Reported measurements

composition & method & volume of the unit cell [Å³] \\
\hline
CoH4C4N2Cl2 (Cmmm, Z = 2, 180 K, diffraction) & experiment & 302 \\
Rb3VS4 (Pnma, Z = 4, 153 K, diffraction) & experiment & 958 \\